Calculated properties

Cr2Pd9Pt (P4/mmm)
functional: r²SCAN
DOS at the Fermi level (SOC included): 1.38 per eV per atom

TaMo2N3 (R32)
functional: PET-OMat-S (machine-learned potential)
lowest zone-center optical phonon frequency (negative if imaginary): 214.8 cm⁻¹

tetragonal Nb5Ru (P4/mmm)
functional: SevenNet-l3i5 (machine-learned potential)
lowest zone-center optical phonon frequency (negative if imaginary): 55.20 cm⁻¹

monoclinic Sr2CoWO6
functional: r2SCAN+U
volume per atom: 12.5 A^3/atom
expt.: volume = 12.39 Å³/atom (diffraction)